compound	space group	case	method	remark	result	measured
Heusler SnFeCo2	-	-	r2SCAN	-	lightness (L*) 82; CIE a* 2; b* value 15; chroma in the CIE L*a*b* colour space 15	-
Sc2Gd2Ge2O	I4/mmm	-	r2SCAN	-	V/N 20.1 Å^3/atom	-
Ga2AuSc3	P4/mmm	-	PET-OMat-S (machine-learned potential)	-	G_Hill 31.13 GPa; polycrystalline Young's modulus (Hill) 83.00 GPa; C11 98.57 GPa; C12 78.64 GPa; C13 74.31 GPa; C33 95.51 GPa	-
In3Cu8Mg	P3m1	neutral vacancy on the Cu sublattice (VCu) (site 1 of 4), 36-atom cell	HSE06	-	density of states N(E) averaged over approximately EF ± 0.4 eV 0.230 states/eV per atom	-
monoclinic HfO2	P21/c	S on O's site next to W on Hf's site	HSE06	a level of S_O–W_Hf may be missing	metastable trap level Et − Ev (−/2−) 5.42 eV; metastable trap depth Ec − Et (−/2−) 0.27 eV	-
TaRuCoZn	F-43m	-	PBEsol	-	V/N 13.4 Å^3/atom	-
CClF3	Cmc21	-	r2SCAN+rVV10	-	m*h,∥c 5.4 m0; hole effective mass along [010] 49 m0	-
MgTa2O6	Pbcn	O vacancy, site 8d at 0.08 0.12 0.59, in the growth that favours it most	r2SCAN with HSE06 band edges	-	formation energy (charge +2, Fermi level at VBM) -5.76 eV; formation energy (charge +1, Fermi level at VBM) -1.81 eV; formation energy (charge 0, Fermi level at VBM) 2.61 eV; formation energy (charge -1, Fermi level at VBM) 7.89 eV; formation energy (charge -2, Fermi level at VBM) 14.19 eV	-
ordered Hf0.5Zr0.5Ag3	Pmm2	-	r2SCAN	-	interband part of Im ε(ω) at a photon energy of 0.5 eV 48; interband part of Im ε(ω) at a photon energy of 0.75 eV 36; interband part of Im ε(ω) at a photon energy of 1 eV 30; interband part of Im ε(ω) at a photon energy of 1.25 eV 22; interband part of Im ε(ω) at a photon energy of 1.5 eV 20; interband part of Im ε(ω) at a photon energy of 2 eV 18	-
MgKBr2Cl	P2_1/m	-	r2SCAN+rVV10	-	theoretical smallest direct gap 5.05 eV	-
Mn2GeSe4	I-42m	-	r2SCAN+rVV10	-	√⟨u²⟩ per Cartesian component for Mn at 0 K 0.052 angstrom; √⟨u²⟩ per Cartesian component for Ge at 0 K 0.044 angstrom; √⟨u²⟩ per Cartesian component for Se at 0 K 0.048 angstrom	-
C7H17Cl2F3N2O4Pt	P-1	-	r2SCAN+rVV10	-	atomization energy per atom with SOC 4.10 eV atom⁻¹	-
InGa6P7	R3m	-1% biaxial strain in the (0001) plane	MACE-MPA-0 (machine-learned potential)	without LO-TO splitting	ω_max(Γ) 368 cm-1	-
C14H11N3O2	P-1	-	r2SCAN+rVV10	-	shortest C–H bond length 1.08 angstrom; shortest O–N bond length 1.23 angstrom; shortest C–N bond length 1.31 angstrom	-
Ba2Cu5Si4	C2/m	-	r2SCAN	-	lightness (L*) 75; CIE a* 1; b* value 5; chroma in the CIE L*a*b* colour space 5	-
ZnMg2TeO6	R3	-	r2SCAN	-	V/N 10.7 Å^3/atom	-
GeS2	I-42d	-	r2SCAN	-	energy above the convex hull 7 meV per atom; E_coh per atom 3.66 eV atom⁻¹; density 3.13 g/cm^3	GeS2 (phase not stated): cohesive energy = 3.63 eV per atom (heats of formation), density = 2.94 g/cm³ (287 K)
RuSi	Pnma	-	r2SCAN	-	shortest Ru–Si bond length 2.44 angstrom	-
Ti4SiC2As	P-6m2	-	r2SCAN	-	11 component of the elastic stiffness tensor in Voigt notation 291 GPa; 12 component of the elastic stiffness tensor in Voigt notation 97.6 GPa; 13 component of the elastic stiffness tensor in Voigt notation 118 GPa; 33 component of the elastic stiffness tensor in Voigt notation 333 GPa; 44 component of the elastic stiffness tensor in Voigt notation 151 GPa	-
AcGa2BO6	C2/c	-	r2SCAN	-	energy above the convex hull 76 meV per atom; E_coh per atom 5.89 eV atom⁻¹; density 6.05 g/cm^3; spin-orbit-corrected formation energy per atom -2.648 eV atom⁻¹	-
Ba4Sb2O	Cmcm	-	SCAN	-	V/N 36.4 Å^3/atom	Ba4Sb2O (I4/mmm): volume = 33.55 Å³/atom (diffraction)
MgLiPS4	I-4	-	r2SCAN	-	Vzz at the Li nucleus 0.055 ×10²¹ V/m²; (Vxx − Vyy)/Vzz at the Li site 0.00; Li NQCC (absolute value) 0.053 MHz; highest ν_NQR(Li) 0.027 MHz; Vzz at the Mg nucleus 1.04 ×10²¹ V/m²; (Vxx − Vyy)/Vzz at the Mg site 0.00	-
V2TiC3(10-1) surface	C2/m	-	r2SCAN	-	vacuum work function 4.03 eV	-
Th2C2S	C2/c	-	r2SCAN	-	B0 108 GPa	-
hexagonal BN(0001) grown on trigonal SrGeTeO6(11-22), fit 2	-	-	r2SCAN+rVV10 with HSE06 band edges	-	valence band offset ΔEv (positive if lower in SrGeTeO6) 1.74 eV; conduction band offset ΔEc (positive if lower in SrGeTeO6) 2.01 eV	-
FeNi3Si2	Pmc21	-	r2SCAN	-	largest atomic magnetic moment 2.14 Bohr magnetons; saturation magnetization 0.00 T; abs((N_↑ − N_↓)/(N_↑ + N_↓)) at EF 0.00 %; energy gain of the FM state over the most stable alternative spin configuration -54 meV per magnetic atom	-
AlV2C MAX phase	-	-	r2SCAN	-	interband part of Im ε(ω) at a photon energy of 0.5 eV 37; interband part of Im ε(ω) at a photon energy of 0.75 eV 25; interband part of Im ε(ω) at a photon energy of 1 eV 23; interband part of Im ε(ω) at a photon energy of 1.25 eV 20; interband part of Im ε(ω) at a photon energy of 1.5 eV 18; interband part of Im ε(ω) at a photon energy of 2 eV 14	-
IrSrSb	Pnma	-	r2SCAN	-	mean atoms-in-molecules (AIM) basin volume for Sr 17.9 Å^3; mean atoms-in-molecules (AIM) basin volume for Ir 27.6 Å^3; mean atoms-in-molecules (AIM) basin volume for Sb 24.8 Å^3	-
Cu4CoTi	F-43m	-	MACE-MPA-0 (machine-learned potential)	-	wavenumber of the lowest-lying optical phonon at the Brillouin zone centre (negative if imaginary) 47.31 cm-1	-
ordered Zr0.5Ti1.5PSe2	Pm	-	LDA	-	density of states N(E) averaged over approximately EF ± 0.4 eV 0.406 states/eV per atom	-
KNiIrBr6	P312	-	HSE06	-	size of the largest magnetic moment inside any nickel atomic sphere 1.65 Bohr magnetons	-
MoO3	Cmcm	-	HISS	-	theoretical E_gap 1.60 eV	MoO3 (orthorhombic alpha-MoO3, Pnma): band gap = 3.2 eV